Task: estimate the HSE06 hybrid DFT result for Al5In2Sb4As3 in R3m (at 2 GPa).
Answer: calculated smallest valence-to-conduction band gap at the same k-point 1.192 eV

Task: estimate the PBEsol+SOC result for AcSBr in P4/nmm (+2.4% uniaxial strain along [001]).
Answer: calculated smallest valence-to-conduction band gap at the same k-point 3.314 eV

Task: estimate the GGA-PBEsol result for Be2MgHgSe4 in I-4 (on the lattice of Be2CdHgSe4).
Answer: calculated smallest valence-to-conduction band gap at the same k-point 1.606 eV

Task: estimate the r2SCAN+rVV10 result for orthorhombic GeS in Pnma (-0.8% uniaxial strain along [001]).
Answer: calculated smallest valence-to-conduction band gap at the same k-point 1.266 eV
Experiment gives unstrained GeS (Pnma) a smallest direct gap of 1.6 eV (single crystal, room-temperature absorption).